Calculated properties

When monoclinic NaAu₄Ga₂ (space group #14) is calculated with r2SCAN, the plasma frequency is 3.73 eV, the rms Fermi velocity is 6.86 ×10⁵ m/s, the resistivity times mean free path is 25.5 ×10⁻¹⁶ Ω m², the lowest plasma frequency is 3.28 eV, the highest plasma frequency is 4.11 eV and the resistivity times mean free path along best axis is 21.5 ×10⁻¹⁶ Ω m². When rhombohedral Sr₃InAlO₆ (space group #167) is calculated with HSE06, the calculated band gap is 4.5 eV. When rhombohedral Hf₃NbV₈ (space group #160) is calculated with r2SCAN, the states at the Fermi level per eV per atom of its element (Hf 5d) is 1.50, the states at the Fermi level per eV per atom of its element (Nb 4d) is 0.93 and the states at the Fermi level per eV per atom of its element (V 3d) is 1.35. We ran r2SCAN on monoclinic Mg₂ScNb₃N₆ (space group #12) and found that its formation energy is -1.4 eV/atom. When LiCu3ZrTe4 (space group P-43m) is calculated with r2SCAN, the volume is 26 Å³/atom. When rhombohedral Sc₃Ag₂Al₇ (space group #166) is calculated with r2SCAN, the colour CIELAB (L*) is 81, the colour CIELAB (a*) is 0.00, the colour CIELAB (b*) is 1 and the colour CIELAB (C*) is 1. When an oxygen interstitial in monoclinic AgMnO₄ (space group #14) is calculated with r²SCAN with HSE06 band edges, the transition level above valence band (+1/0) is 0.60 eV, the transition level below conduction band (+1/0) is 0.83 eV, the transition level above valence band (0/-1) is 1.26 eV and the transition level below conduction band (0/-1) is 0.18 eV. We ran r²SCAN+U on karrooite (MgTi₂O₅) and found that its formation energy is -3.3 eV/atom. When MgTi2O5 (Cmcm) is measured, the formation enthalpy is -3.251 eV/atom (298 K, NIST-JANAF thermochemical tables).